crystal & symmetry & case & functional & remark & result & measured \\
\hline
BaGa(BO3)F2 & P63/m & interstitial H & r²SCAN with HSE06 band edges & - & (-/+) transition level above the valence band 4.78 eV; (-/+) transition level below the conduction band 2.43 eV & - \\
trigonal Mo$_2$Nb$_2$S$_5$Se$_3$ & No. 156 & P = 3 GPa & r²SCAN+D3(BJ) & - & lattice parameter a 3.307 Å; crystallographic density D$_x$ 5.861 g cm⁻³; average nearest-neighbor distance ⟨d$_{NN}$⟩ 2.463 Å; Mo-site bond length averaged over the 6 nearest neighbours 2.449 Å & - \\
rutile GeO2 & P42/mnm & As on Ge's site next to a vacancy of O & HSE06 & - & metastable (-/0) acceptor level above the valence band 3.60 eV; metastable (-/0) acceptor level below the conduction band 0.14 eV & - \\
monoclinic NiBaP & No. 14 & - & r2SCAN & - & optical reflectivity R at 450 nm 35 %; optical reflectivity R at 550 nm 40 %; optical reflectivity R at 633 nm 46 %; optical reflectivity R at 650 nm 47 % & - \\
tetragonal ZnBeGe$_2$As$_4$ & No. 82 & - & HSE06 + spin-orbit coupling & - & intrinsic conductivity normalised by the relaxation time τ at 600 K 3.7e-05 ×10¹⁸ per Ω m s; intrinsic conductivity normalised by the relaxation time τ at 900 K 0.0040 ×10¹⁸ per Ω m s & - \\
triclinic SrMoP$_2$O$_8$ & No. 2 & - & r²SCAN+U & - & elastic modulus c$_{45}$ -0.4 GPa; elastic modulus c$_{46}$ 10.6 GPa; elastic modulus c$_{56}$ 0.3 GPa & - \\
triclinic KHSe$_3$ & No. 2 & (100) face, 12.6 Å thick & PBEsol & - & slab thickness d between the centres of the outermost atoms 10.77 Å; shortest interatomic distance d$_{min}$ 1.503 Å & - \\
aluminium nitride & - & interstitial Fe atom, defect formation energy minimized over growth conditions & r²SCAN with HSE06 band edges & - & formation energy (E$_F$ = E$_g$/2) 5.98 eV & - \\
tetragonal Zn$_2$LaPN$_4$ & No. 121 & - & r2SCAN & - & electric field gradient V$_{zz}$ at La 10.6 ×10²¹ V/m²; La-site field-gradient asymmetry parameter 0.00; abs(C$_Q$) for La 52.8 MHz; highest nuclear quadrupole resonance frequency of lanthanum 11.3 MHz; electric field gradient V$_{zz}$ at Zn 8.29 ×10²¹ V/m²; Zn-site field-gradient asymmetry parameter 0.00 & - \\
tetragonal Au$_8$Pd$_4$Sr & No. 139 & - & r2SCAN & - & N(E$_F$) with SOC 0.36 per eV per atom & - \\
cubic Mg$_{23}$La$_6$As & No. 225 & - & r2SCAN & - & RMS Fermi speed 0.24 ×10⁶ m/s; N(E$_F$) for both spins 0.80 per eV per atom; electron-phonon coupling strength 0.44; electron-phonon coupling parameter for transport 0.44; λ$_{tr}$-weighted median phonon energy 12 meV; phonon energy at 50% accumulation of the 77 K electrical resistivity 9.6 meV & - \\
monoclinic Bi$_4$Ba$_7$O & No. 12 & n-type carriers & r²SCAN + spin-orbit coupling & The undoped crystal's own electrons and holes change the coefficient by 10 μV/K or more up to 10¹⁸ per cm³ at 900 K, and the second set's often at heavier doping and lower temperature too. Those values hang on the gap, and on giving electrons and holes the same relaxation time. r2SCAN usually makes a gap too narrow. HSE06 gives these bands a gap of 1.09 eV & maximum power factor per unit relaxation time (PF/τ) at room temperature 11 ×10¹⁰ W/(m K² s); maximum power factor per unit relaxation time (PF/τ) at 600 K 18 ×10¹⁰ W/(m K² s); maximum power factor per unit relaxation time (PF/τ) at 900 K 21 ×10¹⁰ W/(m K² s) & - \\
hexagonal lithium cadmium borate & - & - & r2SCAN & - & band-gap shift per unit pressure 32.8 meV/GPa; computed band gap volume deformation potential -3.11 eV; computed direct-gap volume deformation potential a$_V$ -4.56 eV; bulk modulus −V(∂P/∂V) 94.9 GPa & - \\
Ag2HgSnTe3S & Cm & Sn vacancy, in the growth that favours it most & r²SCAN+rVV10 with HSE06 band edges & - & formation energy E$_f$ of the defect with charge -4 for a Fermi level at the top of the valence band 4.84 eV & - \\
Al0.5625Ga0.4375N/Al0.0625Ga0.9375N on GaN(0001) & - & - & HSE06 + spin-orbit coupling & this method failed a lab check: barrier for holes & valence band offset ΔE$_v$ (positive if lower in the second layer) -0.286 eV & - \\
trigonal InAl$_5$As$_3$Bi$_3$ & No. 156 & - & LDA & - & volume per atom 27 Å^3/atom & - \\
tetragonal K$_2$RbLiOI$_2$ & No. 107 & - & LDA & - & volume per atom 30 Å^3/atom & - \\
high-temperature clinoenstatite (magnesium metasilicate) & No. 15 & O vacancy defect, Wyckoff position 8f (0.12, 0.25, 0.16) & r²SCAN with HSE06 band edges & further charges may be stable & zero-phonon line for electron capture in charge state +1 3.63 eV; E$_{rel}$ (e⁻ capture at q = +1) 1.54 eV; mean phonon energy E$_{ph}$ for capture of an electron by the +1 charge state 75 meV; lower-bound estimate of the Huang–Rhys parameter S for electron trapping in charge state +1 20.5; classical electron capture barrier ΔE$_b$ (initial charge +1) 0.71 eV; PL peak position for radiative electron capture by the +1 charge state 2.09 eV & - \\
Ca2SeH2 & I4/mmm & on the lattice of Sr2SeH2 & BEEF-vdW & - & wavenumber of the lowest-lying optical phonon at the Brillouin zone centre (negative if imaginary) 11.20 cm⁻¹ & - \\
half-Heusler CoVGe & - & neutral Ge-on-vanadium antisite defect, 24-atom simulation cell & r²SCAN+rVV10 & - & computed largest eigenvalue gap in the neighborhood of the Fermi level 0.753 eV; computed ε(lowest unoccupied) − ε(highest occupied) 0.000 eV & - \\
MgPb2SnTe4 & C2/m & at 3 GPa & r2SCAN & - & wavenumber of the lowest-lying optical phonon at the Brillouin zone centre (negative if imaginary) 46.92 cm⁻¹ & - \\
tetragonal SnRhNiLaP & No. 129 & - & r2SCAN & - & interband ε$_2$ at 3 eV 8.8; interband ε$_2$ at 5 eV 9.7 & - \\
Co4N & Pm-3m & - & r2SCAN & - & wavenumber of the lowest-lying optical phonon at the Brillouin zone centre (negative if imaginary) 139.4 cm⁻¹ & - \\
rhombohedral MoNbCN & No. 160 & P = 2.5 GPa & PET-OMAD-S (machine-learned potential) & - & wavenumber of the lowest-lying optical phonon at the Brillouin zone centre (negative if imaginary) 177.1 cm⁻¹ & - \\
CaLa2ZrO6 & R-3 & (11-20) surface, 11.9 Å film & r2SCAN & - & surface ionization potential 5.5 eV & - \\
Ta3Fe2Si & C2/m & - & r2SCAN & - & formation energy -0.3 eV/atom & - \\
Cu3AsS4 & P-43m & - & r2SCAN & - & volume per atom 18 Å^3/atom & Cu3AsS4 (Pmn21): volume 18.46 Å³/atom (diffraction) \\
trigonal Ca$_2$I$_3$Br & No. 164 & - & PET-MAD-S 1.6 (machine-learned potential) & - & elastic stiffness c11 -22.19 GPa; elastic stiffness c12 103.8 GPa; elastic stiffness c13 10.03 GPa; elastic stiffness c33 28.67 GPa; elastic stiffness c44 5.23 GPa & - \\
orthorhombic Ag$_2$Pd$_2$Ba$_7$ & No. 44 & - & r2SCAN & - & resistivity–mean free path product along the worst axis 47.7 ×10⁻¹⁶ Ω m²; spin polarisation of the current -14 % & - \\
trigonal Al$_2$Zn$_2$MgSr & No. 164 & - & r2SCAN & - & optical dielectric constant (real part, 633 nm) -4.7; Im(ε) at 633 nm 35 & - \\
monoclinic TiLa$_2$CaP$_4$ & No. 10 & - & MACE-MPA-0 (machine-learned potential) & - & incompressibility 73 GPa & - \\
rhombohedral Bi$_2$Au$_3$KCs$_2$ & No. 166 & - & r²SCAN+rVV10 & - & energy separation ΔE to the next valence band 0.13 eV & - \\